{"compound": "SrSnO3(001) (Pnma) on a CuAlS2(101) (I-42d) substrate", "method": "r²SCAN+rVV10 with HSE06 band edges", "valence offset (film less substrate) [eV]": -2.78, "conduction offset (film less substrate) [eV]": -2.34}
{"compound": "Hf2Se3Te", "space_group": "Pm", "system": "Cl substituting for Se (site 2 of 3), 1 in 12", "method": "DFT (r2SCAN)", "remark": "doubtful: it includes the strain energy of another functional's geometry", "substitution energy [eV]": -0.3}
{"compound": "Ba2MgReO6", "space_group": "Fm-3m", "method": "DFT-PBEsol", "density [g/cm³]": 7.420, "mean distance to the nearest neighbour [Å]": 2.131, "lattice constant a [Å]": 8.043, "mean distance from the Re site to its 6 nearest neighbours [Å]": 1.933, "expt.": "a = 8.07 Å (50 K, constant-wavelength neutron powder diffraction)"}
{"compound": "WTaMnO6", "space_group": "No. 102", "method": "r²SCAN+U", "nearest neighbours (W–O) [Å]": 1.91, "nearest neighbours (Ta–O) [Å]": 1.95, "nearest neighbours (Mn–O) [Å]": 2.09}